DFT results

Task: estimate the r2SCAN+rVV10 result for BaTeF in C2/m (remark: without LO-TO splitting).
Answer: highest phonon wavenumber at q = 0 (without LO–TO splitting) 230 1/cm

Task: estimate the HSE06 result for pyrite-type CdSe₂.
Answer: calculated direct gap E_g^dir 1.71 eV and calculated band gap including spin-orbit coupling 1.49 eV

Q: What does r2SCAN+rVV10 give for monoclinic ThPo₂Br₂ in C2/m?
A: The density of states at the Fermi energy including spin-orbit interaction is 0.28 per eV per atom.

Task: estimate the r2SCAN with HSE06 band edges result for a missing antimony atom in trigonal Sr₃Ga₃SbSi₂O₁₄ in P321.
Answer: (+/0) level relative to the valence band maximum 1.69 eV, (+/0) level's depth below the conduction band minimum 3.83 eV, (0/-) level relative to the valence band maximum 2.00 eV, (0/-) level's depth below the conduction band minimum 3.51 eV, (-/2-) level relative to the valence band maximum 2.74 eV and (-/2-) level's depth below the conduction band minimum 2.77 eV

Q: What does r2SCAN give for rhombohedral SrSbH in R3m?
A: The conduction-band effective mass is 0.35 m_0.

Task: estimate the r2SCAN result for monoclinic La₆Ru₃Bi in P2₁/m.
Answer: La 5d partial density of states at the Fermi level per eV per La atom 0.58, La 4f partial density of states at the Fermi level per eV per La atom 0.042, Ru 4d partial density of states at the Fermi level per eV per Ru atom 0.18, Bi 6s partial density of states at the Fermi level per eV per Bi atom 0.011 and Bi 6p partial density of states at the Fermi level per eV per Bi atom 0.15

Task: estimate the r2SCAN result for tetragonal Ca₂Au₄Ga₃Al in P4̄m2.
Answer: shear elastic modulus 25.6 GPa, Young's modulus 70.0 GPa, Poisson coefficient 0.37, theoretical density 9.08 g/cm3, bulk modulus 85.7 GPa and universal elastic anisotropy index 0.25

Q: What does HSE06 give for tetragonal calcium diazenide in I4/mmm?
A: The largest unsigned sphere-projected magnetic moment among nitrogen sites is 0.29 Bohr magnetons.

Q: What does r2SCAN give for tetragonal Y₃Zn₂Ga in P4/mmm?
A: The average imaginary part of the interband relative permittivity (800–2500 nm) is 17.

Task: estimate the r2SCAN result for tetragonal Nb₅ZnB₂ in I4/mcm.
Answer: Nb 4d partial density of states at the Fermi level per eV per Nb atom 0.74, Zn 3d partial density of states at the Fermi level per eV per Zn atom 0.049 and B 2p partial density of states at the Fermi level per eV per B atom 0.15

Task: estimate the PBEsol result for tetragonal Ag₂CuSiS₄ in I4̄.
Answer: lowest zone-center optical phonon frequency (negative if imaginary) 44.28 1/cm, phonon contribution to the basal-plane electrical resistivity at room temperature 126.5 uOhm cm, phonon-limited electrical resistivity ρ_c at room temperature 151.6 uOhm cm, dimensionless electron–phonon coupling λ_el-ph 0.652 and mean free path of electrons at room temperature 1.854 nm

Q: What does r2SCAN give for orthorhombic SrMg₅Sn₂ in Immm?
A: The Im ε_inter at ħω = 3 eV is 17 and the Im ε_inter at ħω = 5 eV is 2.9.

Task: estimate the r2SCAN+rVV10 result for alpha-V2O5 in Pmmn.
Answer: α_a (300 K) -0.6 ×10⁻⁶ K⁻¹, α_b (300 K) -4.5 ×10⁻⁶ K⁻¹ and axial thermal expansivity α_c at room temperature 44.0 ×10⁻⁶ K⁻¹
When V2O5 (Pmmn) is measured, the linear thermal expansion coefficient is 17.2 10⁻⁶/K (303 to 902 K, X-ray powder diffraction) and the linear thermal expansion coefficient is 35.2 10⁻⁶/K (along c, 303 to 902 K, X-ray powder diffraction).

Task: estimate the r2SCAN result for tetragonal YbCu₄Ga₈ in I4/mmm.
Answer: C11 140 GPa, C12 94.2 GPa, C13 62.2 GPa, C33 153 GPa, C44 41.4 GPa and C66 48.9 GPa

Q: What does HSE06 give for orthorhombic PbYb₂S₄ in Pnma?
A: The largest unsigned sphere-projected magnetic moment among ytterbium sites is 0.79 Bohr magnetons.

Q: What does r2SCAN+rVV10 give for Sr(111) on C-ended WC(0001)?
A: The work of separation W_sep is 3.34 J m⁻², the W_adh (upper limit 2 × metal surface energy) is 0.859 J m⁻², the angle of contact is 0 ° and the film–substrate separation is 1.78 Å.